First-principles data

## NaSnBr3 in Cmc21
r²SCAN+rVV10 results
lattice constant a: 4.258 Å
lattice constant b: 20.44 Å
lattice constant c: 7.258 Å
density: 4.011 g/cm³
mean distance to the nearest neighbour: 2.852 Å
shortest distance from Sn to its first shell of neighbours: 2.711 Å

## CuGa2AsS2 in I-4m2, As vacancy, in the growth that favours it most
r²SCAN with HSE06 band edges results
formation energy with Fermi level in mid gap: 1.66 eV

## IrSn2 in Fm-3m
DFT-LDA results
volume: 20.7 Å³ per atom
expt.: volume = 21.22 Å³/atom (diffraction)

## H5Li4Rh in I4/mmm
r²SCAN + SOC results
remark: The undoped crystal's own electrons and holes change the coefficient by 10 μV/K or more up to 10²¹ per cm³ at 300 K, up to 10²¹ at 600 K and up to 10²¹ at 900 K, and the second set's often at heavier doping and lower temperature too. Those values, of which some even have their sign reversed, hang on the overlap, and on giving electrons and holes the same relaxation time. r2SCAN can close a real gap
undoped Seebeck coefficient with scattering by density of states (300 K): 6 μV/K
undoped Seebeck coefficient with scattering by density of states (600 K): 10 μV/K
undoped Seebeck coefficient with scattering by density of states (900 K): 12 μV/K

## CuGd2RbS4 in Cmcm, at a temperature of 600 K
r2SCAN meta-GGA results
frequency below which heat is carried in 100 nm grains (50%): 51 cm-1
frequency below which heat is carried in 100 nm grains (90%): 99 cm-1

## Al2Cl8InTl in R-3
r²SCAN+rVV10 results
energy above hull: 10 meV/atom
cohesive energy: 3.56 eV/atom
density: 3.22 g/cm³
formation energy with spin-orbit coupling: -1.630 eV/atom

## Ag2BaPb2 in I4/mmm
HSE12s+SOC results
calculated band gap: 0.00 eV

## CaCl6ScTl in P-31c
r²SCAN+rVV10 results
energy above hull: 22 meV/atom
cohesive energy: 4.17 eV/atom
density: 3.13 g/cm³
formation energy with spin-orbit coupling: -2.296 eV/atom

## Au3CuPd2Sn6 in C2/m
vdW-DF3-opt2 results
density of states within about 0.4 eV of the Fermi level: 0.369 states/eV per atom

## F6MnPt in R-3
r²SCAN+U results
volume: 13.2 Å³ per atom
expt.: volume = 13.30 Å³/atom (diffraction)

## AsNbNi in P-62m
HISS results
density of states within about 0.2 eV of the Fermi level: 0.413 states/eV per atom

## AgBa in Cmcm
r2SCAN meta-GGA results
bulk modulus: 23 GPa

## ordered SnTe0.2Se0.8 in I4
r²SCAN+rVV10 results
bulk modulus: 39 GPa

## SrMgB2O5 in P21/c, at 300 K
r2SCAN meta-GGA results
median free path (heat carriers): 18 nm
median speed (heat carriers): 2.9 km/s
median lifetime (heat carriers): 5.2 ps

## Cu2MgSnTe4 in I-42m
r²SCANh results
net magnetic moment: 0.00 μB per atom

## Co2Pd in Pnma
r2SCAN meta-GGA results
nearest neighbours (Co–Co): 2.49 Å
nearest neighbours (Co–Pd): 2.57 Å